When TiCl3 (R-3) is measured, the volume is 24.04 Å³/atom (diffraction). According to PBE, TiCl3 [P63/m] has an atomic volume of 36.2 Å^3/atom.

As measured, CdSe (P63mc) has a band gap of 1.7 eV (hexagonal). According to HSEsol, wurtzite CdSe [P63mc] has a calculated E_gap of 1.42 eV.

According to r2SCAN, LiMoN2 [R3m] (remark: the magnetic order is undecided) has a net magnetization of 0.07 μ_B/atom.

As measured, BaHgSnS4 (Ama2) has a band gap of 2.77 eV (powder). At the evGW0 level, BaHgSnS4 [Ama2] shows a calculated E_gap of 3.39 eV.

According to r²SCAN+rVV10, CuAu-ordered GaAlAs2 has a wavenumber of the lowest optical phonon at the Γ point of 92 cm⁻¹ and a max. Gamma-point phonon frequency (incl. LO/TO splitting) of 397 cm⁻¹.

Experimentally, TeO2 (P41212) has a size of the birefringence of 0.16 (paratellurite, single crystal, at 589 nm) and a refractive index of 2.35. At the r²SCAN, of the electrons alone, at long wavelengths level, paratellurite (TeO2) shows an optical birefringence of 0.146 and a refractive index n of 2.261.

In experiments on MgMoO4 (C2/m), the optical gap is 4.97 eV (the energy at which the edge's Urbach tails converge, from 100 to 500 K, by optical absorption, on a single crystal). According to r2SCAN, wolframite-type MgMoO4 has a calculated E_gap of 2.91 eV.

At the PBEsol level, a neutral interstitial Li atom in GeSi7 [P-43m] (32-atom cell, Si-rich) shows a ΔEf of 0.12 eV.